crystal; space group; system; functional; remark; result; experiment
PdVS₂ (palladium vanadium sulfide); R-3m; -; r2SCAN; -; "CIELAB lightness 74; a* value -1; b* 8; colour coordinate C* (CIELAB) 8"; -
ordered W₀.₈₇₅Mo₀.₁₂₅ (100) surface; Im-3m; terminated by half a plane of W, with W₃Mo beneath; r2SCAN; -; surface energy 4.2 J m⁻²; -
Hf₂Si–Si(110) interface, with interfacial Pt; -; -; r2SCAN with HSE06 band edges; this method failed its lab check; "n-type Schottky barrier height 0.58 eV; p-type Schottky barrier height 0.54 eV"; -
Fe3B7O14; Cc; -; r2SCAN+U and HSE06; -; "clamped-ion dielectric permittivity ε(∞) 3.14; ionic contribution to the dielectric constant 4.05; refraction index 1.77; optical birefringence 0.116; reflectance R (hν < E_g) 0.077; electronic dipole polarizability 21.8 Å³ per formula unit"; -
amorphous Zn₀.₆Sn₀.₂₃In₀.₁₇O₁.₃₁₅; -; -; r2SCAN+rVV10; "a learned potential made the glass; this method failed its lab check; its conductivities tend to be low"; Allen-Feldman thermal conductivity at 600 K 0.904 W/(m K); -
Ti-V-Fe compound Ti₂VFe₃; P4/mmm; -; r2SCAN; -; N(E_F) 0.59 per eV per atom; -
half-Heusler lithium zinc nitride; -; r2SCAN-optimized structure; an optimally tuned hybrid with spin-orbit coupling; -; theoretical E_gap 2.0 eV; band gap = 1.98 eV (photoacoustic spectroscopy)
Tl₂PbCr₂O₈ (thallium lead chromium oxide); R-3m; conduction-band electrons; HSE06 + spin-orbit coupling; -; "thermopower at 300 K for a doping level of 1e+18 cm⁻³ -594 μV/K; thermopower at 300 K for a doping level of 1e+19 cm⁻³ -396 μV/K; thermopower at 300 K for a doping level of 1e+20 cm⁻³ -200 μV/K; thermopower at 300 K for a doping level of 1e+21 cm⁻³ -40 μV/K"; -
Rh-Pd-Sn compound RhPdSn; Pnma; -; r2SCAN; -; "main component V_zz of the EFG tensor at Sn 10.8 ×10²¹ V/m²; EFG asymmetry (Sn) 0.25"; -
alpha-PbO2-type germanium(IV) oxide; Pbcn; S substituting for O (SO), at the chemical potential limit most favorable to the defect; r2SCAN with HSE06 band edges; further charges may be stable; formation energy with the Fermi level at midgap 3.63 eV; -
Ti-W-Pt-Al compound TiWPt₂Al₄; Pmm2; -3% (001) biaxial strain; LDA; -; density of states within about 0.2 eV of the Fermi energy 0.531 states/eV per atom; -
BaNb₇O₉ (barium niobium oxide); P4/mmm; -; r2SCAN; -; "avg. on-site spring constant k of Ba 84 N/m; avg. on-site spring constant k of Nb 280 N/m; avg. on-site spring constant k of O 193 N/m"; -
In₂SiTe; I-42d; -; HSE06+D3; -; "theoretical lowest direct bandgap 1.27 eV; crystal density 5.24 g/cc; decomposition energy (negative if stable) 121 meV atom⁻¹"; -
MgBiO₃ (magnesium bismuth oxide); R3; Na substituting for Mg (NaMg) (site 2 of 2), substituted fraction x = 1/8; r2SCAN; -; substitutional energy 3.4 eV; -
Mo₃Os–SiGe(110) interface; -; -; r2SCAN with HSE06 band edges; this method failed its lab check; "n-type Schottky barrier height 0.76 eV; p-type Schottky barrier height 0.27 eV"; -
GaV₄Te₄Se₄; F-43m; -; r2SCAN; -; "B/G ratio 1.60; P-wave velocity V_P 4.03 km/s; shear sound velocity 2.35 km/s; mean sound velocity v_m 2.61 km/s; Debye temp. 270 K; κ_ph,min 0.59 W/(m K)"; -
V₂SiO₅; Fddd; at a temperature of 600 K; r2SCAN+U; -; "median speed of heat-carrying phonons along the lowest-κ direction 2.7 km/s; median lifetime of phonons carrying heat along the worst-conducting direction 3.1 ps"; -
Au-Zn compound Au₂Zn; Cmc2₁; -; HSE06; -; theoretical E_gap 0.0 eV; -
BaYAu₂Sb₂ (barium yttrium gold antimonide); P-3m1; -; r2SCAN+rVV10; -; "occupation n_5s per Sb atom 1.7; occupied Sb 5s band centre relative to E_F -10.16 eV; occupation n_5p per Sb atom 4.2; occupied Sb 5p band centre relative to E_F -3.40 eV"; -
La₄Au₃Ge (lanthanum gold germanide); Pmm2; -; r2SCAN; -; bulk modulus of elasticity 67.2 GPa; -
ordered Si₀.₅Sn₀.₅; P3m1; -; revTPSS; -; theoretical smallest direct gap 0.391 eV; -
CaFe₂ScN₃ (calcium iron scandium nitride); P-4m2; -; r2SCAN; -; "maximum local moment m_max 2.68 Bohr magnetons; net magnetization 0.00 T; magnetic energy difference ΔE = E_other − E_FM (lowest-energy other order) -451 meV per magnetic atom"; -
Ir₂Ge₃ (iridium germanide); R-3c; -; r2SCAN; -; H₂O adsorption energy (r2SCAN) -0.50 eV; -
RbAgFe₂Br₈ (rubidium silver iron bromide); P-3; -; r2SCAN+U+rVV10; -; "mean Bader basin volume V_Bader of Rb 31.1 Å³; mean Bader basin volume V_Bader of Ag 19.3 Å³; mean Bader basin volume V_Bader of Fe 12.5 Å³; mean Bader basin volume V_Bader of Br 36.9 Å³"; -